Simulation summary

[PBEsol] orthorhombic CuAg7 (#69): bulk modulus = 123 GPa
[r²SCAN] Ag2GeO3 (Cmc21): bulk modulus = 78 GPa
[AFQMC] PbSiO3 (Pm-3m): bulk modulus = 231 GPa [experiment: PbSiO3 (P2/c): bulk modulus = 52 GPa (synchrotron X-ray diffraction in a diamond anvil cell with helium)]
[r²SCAN] monoclinic Sn2GaLa2 (#12): bulk modulus = 57 GPa